Calculated properties

tetragonal LiY(CO₃)₂ (I4̄2d)
functional: an estimate of Ce³⁺'s light (PBEsol ΔSCF and a learned potential's force constants)
estimated ΔE_Stokes(Ce³⁺): 0.54 eV
estimated PL linewidth of each Ce(III) doublet component at T = 300 K: 293 meV

LaBO3 (C2/c)
functional: an estimate of Ce³⁺'s light (PBEsol ΔSCF and a learned potential's force constants)
estimated ΔE_Stokes(Ce³⁺): 0.13 eV
estimated PL linewidth of each Ce(III) doublet component at T = 300 K: 154 meV